Calculated properties

SiGe7 [Pmm2], +2% biaxial strain in the (100) plane | PBE0 (remark: doubtful: the run may have ended in a false, metastable or unconverged electronic or spin state) | theoretical band gap 0.48 eV
Li3Sb [Fm-3m], +1.8% shear strain between [001] and [110] | PBEsol | theoretical band gap 0.67 eV [experiment: unstrained Li3Sb (β, Fm-3m): band gap 1.25 eV]
Th3AlSi3H2 [P-62m] | r2SCAN | resistivity at 300 K 111.4 μΩ cm
ZrO2: monoclinic ZrO2 with 1 C and 2 Si added, and 2 Zr removed, structure 25587a | PBEsol | energy from the start -1.03 eV
CaGe2 [R-3m], at the lattice parameters of CaSi2 | PBEsol | resistivity from phonons at 300 K (in the basal plane) 52.26 μΩ cm | resistivity from phonons at 300 K (along c) 26.75 μΩ cm | electron-phonon coupling constant λ 0.180 | electrons' mean free path at 300 K 12.61 nm
cubic perovskite CsCaF3 [Pm-3m] | r2SCAN | electronic permittivity 2.27 | lowest optical vibration 94 cm⁻¹ | top vibration frequency 454 cm⁻¹
LiBrCl2 [C2/m] | DD-r²SCANH with spin-orbit coupling | theoretical band gap 3.71 eV
AgLi5Si2 [P-4m2] | r²SCAN with the coupling to phonons | Sommerfeld coefficient γ in r2SCAN 7.81 mJ/(mol K²)
ZrLi2N2 [P-3m1] | r2SCAN | density 4.37 g/cm³ | energy above competing phases -114 meV/atom | cohesive energy 5.00 eV/atom
Pd2HgSb2 [Pmmn] | r²SCAN+rVV10 | density 10.17 g/cm³ | energy above competing phases 32 meV/atom | cohesive energy 3.36 eV/atom | states at Fermi level 0.38 per eV per atom
Al2PtIr [P4/mmm] | PET-OMat-S (machine-learned potential) | shear modulus (Hill average) 74.76 GPa | Young's modulus (Hill average) 199.4 GPa | elastic constant C11 316.6 GPa | elastic constant C12 131.6 GPa | elastic constant C13 167.6 GPa | elastic constant C33 240.7 GPa
MnNi4Li3O8 [P1] | r2SCAN | largest atomic moment 2.51 μB | magnetisation 0.00 T | lead of parallel spins over the best other order -52 meV per magnetic atom
BiB3O6 [C2/c], NM calculation | r2SCAN | volume 10.3 Å³ per atom [experiment: BiB3O6 (C2): volume 11.13 Å³/atom (diffraction)]
BiMgK [P4/nmm] | r2SCAN | volume 33.6 Å³ per atom
scheelite-type ReRbO4 | r²SCAN+rVV10 | density 5.15 g/cm³ | energy above competing phases -171 meV/atom | cohesive energy 5.43 eV/atom [experiment: density 4.99 g/cm³ (H0_4)]
PdRhAs [P-62m] | r2SCAN | shear modulus 55 GPa | Young's modulus 150 GPa